Laboratory data

Researchers measured Mo2Ga2C (P63/mmc, Z = 2) and found that its volume of the unit cell is 144 Å³, or 14.40 Å³ per atom.